Simulation summary

1. LiSrAs (P4/nmm), on the lattice of LiSrP: LDA lowest ω_opt(Γ) (< 0 if imaginary) 99.34 cm^-1
2. NiAs-type NbS, uniaxial ε_[11̄00] = +2%, ε⊥ = 0: HISS lowest ω_opt(Γ) (< 0 if imaginary) 153.7 cm^-1
3. In₅Al₂As₄P₃ (No. 160), sheared by +2.25% between the [11̄00] and [0001] axes: HSE06 lowest ω_opt(Γ) (< 0 if imaginary) 29.77 cm^-1
4. MgIn₂SnO₆ (No. 146), +1% strain applied along the [11̄00] axis: r²SCAN lowest ω_opt(Γ) (< 0 if imaginary) 138.6 cm^-1, direction-averaged optical dielectric constant 4.030, static refractive index n(0) averaged over directions 2.007
5. Zn₃Se₂Te (No. 156): r²SCAN lowest ω_opt(Γ) (< 0 if imaginary) 29.42 cm^-1
6. HgCd₂SSe₂ (No. 156): PET-MAD-S 1.6 (machine-learned potential) lowest ω_opt(Γ) (< 0 if imaginary) 22.34 cm^-1
7. A-type Y₂O₃: r²SCAN lowest ω_opt(Γ) (< 0 if imaginary) 140.6 cm^-1, direction-averaged optical dielectric constant 4.112, static refractive index n(0) averaged over directions 2.028, birefringence Δn (ne − no) -0.050; vs expt.: Y2O3 (Ia-3): electronic permittivity 3.7 (from n squared), refractive index 1.87 (at 5000 nm)
8. kesterite-type Cu₂ZnSnSe₄, pressure: 1.5 GPa: r²SCAN lowest ω_opt(Γ) (< 0 if imaginary) 58.71 cm^-1, isotropic average of the lattice thermal conductivity tensor at 300 K 7.705 W/(m·K), phonon thermal conductivity perpendicular to the c-axis at 300 K 7.607 W/(m·K), lattice thermal conductivity κL along c at 300 K 7.901 W/(m·K), mean κ_lat of the monoisotopic crystal at T = 300 K 7.790 W/(m·K); vs expt.: Cu2ZnSnSe4 (I-4): thermal conductivity 3.75 W/(m K) (at slightly above 300 K, on a pressed powder); Cu2ZnSnSe4 (I-4) at ambient pressure: thermal conductivity 3.2 W/(m K)
9. AgAl₃As₂Te₂ (No. 115), (100)-plane biaxial strain: +1.6%: r²SCAN lowest ω_opt(Γ) (< 0 if imaginary) 34.48 cm^-1
10. GeBiTe₃ (No. 148), at the lattice parameters of GeSbTe₃: rVV10 lowest ω_opt(Γ) (< 0 if imaginary) 27.79 cm^-1
11. BaAu₂Sn₂ (No. 139), sheared by +3% between the [110] and [001] axes: PBEsol lowest ω_opt(Γ) (< 0 if imaginary) 44.91 cm^-1
12. AuPt₂Zn (No. 123): optB88-vdW lowest ω_opt(Γ) (< 0 if imaginary) 69.62 cm^-1